Bi2Pd in Pnnm, temperature: 300
functional: PET-MAD, anharmonic (SCPH), at 300 K (on a structure that the potential relaxed and DFT didn't)
volume at 300 K by SCPH in a learned potential: 26.99 Å³ per atom
vibrational entropy at 300 K by SCPH in a learned potential: 142.5 J/(mol K)
lab value: Bi2Pd (I4/mmm): volume = 24.46 Å³/atom (diffraction)